## Pb2SnTi3O9 (space group Cmmm, orthorhombic)
r²SCAN results
enthalpy of formation: -2.5 eV per atom

## ScAlSb2 (space group P6_3mc, hexagonal)
rev-vdW-DF2 results
enthalpy of formation: -0.4 eV per atom

## Zn2Pb2SnS5 (space group R3m, rhombohedral)
PET-OMat-S+D3(BJ) (machine-learned potential) results
enthalpy of formation: -0.6 eV per atom

## C15 ScIr2 (space group Fd-3m, cubic)
AM05 results
enthalpy of formation: -0.7 eV per atom
measured: formation enthalpy = -198.9 kJ/mol, or -0.6872 eV/atom (powder, direct synthesis calorimetry)

## Ag2In2Mo9Se11 (space group C2/c)
HSE results
enthalpy of formation: -0.5 eV per atom

## NbTiSiGe3 (space group C2, monoclinic)
r²SCAN results
enthalpy of formation: -0.4 eV per atom

## Sr2CeS4 (space group Pbam, orthorhombic)
r²SCAN+rVV10 results
enthalpy of formation: -2.3 eV per atom

## ReAlSi (space group P4/nmm, tetragonal)
DFT-LDA results
remark: doubtful: it includes the strain energy of another functional's geometry
enthalpy of formation: -0.5 eV per atom

## ordered In0.8Ga0.2As0.8Sb0.2 (space group R3m, rhombohedral)
r²SCAN+D3(BJ) results
enthalpy of formation: -0.3 eV per atom

## C14H26N2O12Zn (space group P-1, triclinic)
r²SCAN+rVV10 results
enthalpy of formation: -0.6 eV per atom

## V3MoAl (space group P-1, triclinic)
r²SCAN results
enthalpy of formation: -0.1 eV per atom

## CePt2 (space group Fd-3m, cubic)
r²SCAN results
enthalpy of formation: -1.1 eV per atom

## ZnPtSbO6 (space group P-31c, trigonal)
r²SCAN results
enthalpy of formation: -1.1 eV per atom

## LiAgHgSiTe4 (space group Pc, monoclinic)
GGA-PBEsol results
enthalpy of formation: -0.2 eV per atom

## Sr3TiTaO7 (space group Imm2, orthorhombic)
r²SCAN+U results
enthalpy of formation: -3.3 eV per atom

## ScZr12In3 (space group P4/mmm)
r²SCAN results
enthalpy of formation: -0.2 eV per atom